Simulation summary

Ba3Pd4Sn4 [Immm, No. 71] | r²SCAN | calculated band gap with spin-orbit coupling: 0.00 eV
Sr2PdSb [P2_1/m, No. 11] | r2SCAN+rVV10 | calculated band gap with spin-orbit coupling: 0.00 eV
MgIr2 [P63/mmc] | r²SCAN | calculated band gap with spin-orbit coupling: 0.00 eV
2H-TaTe2 | r2SCAN+rVV10 | calculated band gap with spin-orbit coupling: 0.00 eV; vs experiment: TaTe2 (C2/m): band gap = 0 eV (metallic, no gap)
CdS1−xSex (x = 0.5) [P6_3mc, No. 186], disordered solid solution | HSE06 | calculated band gap with spin-orbit coupling: 1.77 eV | calculated gap bowing: 0.23 eV | bowing with spin-orbit coupling: 0.31 eV
Hf2NbSe6 [C2/m] | r2SCAN+rVV10 | calculated band gap with spin-orbit coupling: 0.00 eV
PbCuIrO5 [C2/c, No. 15] | r²SCAN | calculated band gap with spin-orbit coupling: 0.00 eV
CdS [P6_3mc, No. 186] | dielectric-dependent hybrid r2SCAN | calculated band gap with spin-orbit coupling: 2.74 eV; vs experiment: CdS (β): band gap = 2.5 eV (single crystal)
ScxY1−xVO4 (x = 0.625) [I4_1/amd, No. 141], disordered solid solution | HSE06 | calculated band gap with spin-orbit coupling: 4.26 eV | calculated gap bowing: 0.13 eV
Al1.5As0.5O3 [R-3c], random alloy | HSE06 (remark: The cell didn't keep the structure that is given, since its atoms moved up to 2.2 Å from their sites, so its values are those of a distorted form) | calculated band gap with spin-orbit coupling: 3.72 eV
MgHfPdCu [F-43m, No. 216] | r²SCAN | calculated band gap with spin-orbit coupling: 0.00 eV
GdCu2Sn2 [P4/nmm, No. 129] | r²SCAN | calculated band gap with spin-orbit coupling: 0.00 eV